CoSnF6 (R-3, hexagonal axes, Z = 3, diffraction) | experimental | unit cell volume 327.7 Å³, or 13.65 Å³ per atom
Li8IrO6 (R-3, hexagonal axes, 45 atoms per cell, X-ray diffraction) | experimental | unit cell volume 382.4 Å³, or 8.50 Å³ per atom
FeNb3S6 (P6322, Z = 2) | experimental | unit cell volume 350.7 Å³, or 17.53 Å³ per atom
BaCoO3 (P-6m2, Z = 2, diffraction) | experimental | unit cell volume 131.1 Å³, or 13.11 Å³ per atom
BiI3 (P-3, 24 atoms per cell, diffraction) | experimental | unit cell volume 1007 Å³, or 41.94 Å³ per atom
Ti2C (Fd-3m, Z = 16, ordered carbon vacancies, 33 at.% C) | experimental | unit cell volume 636.1 Å³, or 13.25 Å³ per atom
DyOCl (tetragonal PbFCl-type, P4/nmm, 6 atoms per cell, powder X-ray diffraction) | experimental | unit cell volume 101.4 Å³, or 16.90 Å³ per atom
SmMnO3 (Pnma, Z = 4, diffraction) | experimental | unit cell volume 235.6 Å³, or 11.78 Å³ per atom
LaZn3As3 (Pnma, Z = 4) | experimental | unit cell volume 599.6 Å³, or 21.41 Å³ per atom
Th3P4 (I-43d, 28 atoms per cell, diffraction) | experimental | unit cell volume 639.8 Å³, or 22.85 Å³ per atom
Na3NpH6O8 (P21/c, 36 atoms per cell, 100 K, diffraction) | experimental | unit cell volume 381.6 Å³, or 10.60 Å³ per atom
UPb3 (AuCu3 type, Pm-3m, Z = 1) | experimental | unit cell volume 109.4 Å³, or 27.36 Å³ per atom
C5H4S4Br2 (P21/c, 60 atoms per cell, 294 K, diffraction) | experimental | unit cell volume 1047 Å³, or 17.46 Å³ per atom
UCu2Ge2 (ThCr2Si2 type, I4/mmm, Z = 2) | experimental | unit cell volume 168.9 Å³, or 16.89 Å³ per atom
LaMn2Si2 (I4/mmm, Z = 2, diffraction) | experimental | unit cell volume 180.3 Å³, or 18.03 Å³ per atom
Mg(OH)2 (brucite type, P-3m1, Z = 1, 299 K) | experimental | unit cell volume 40.92 Å³, or 8.18 Å³ per atom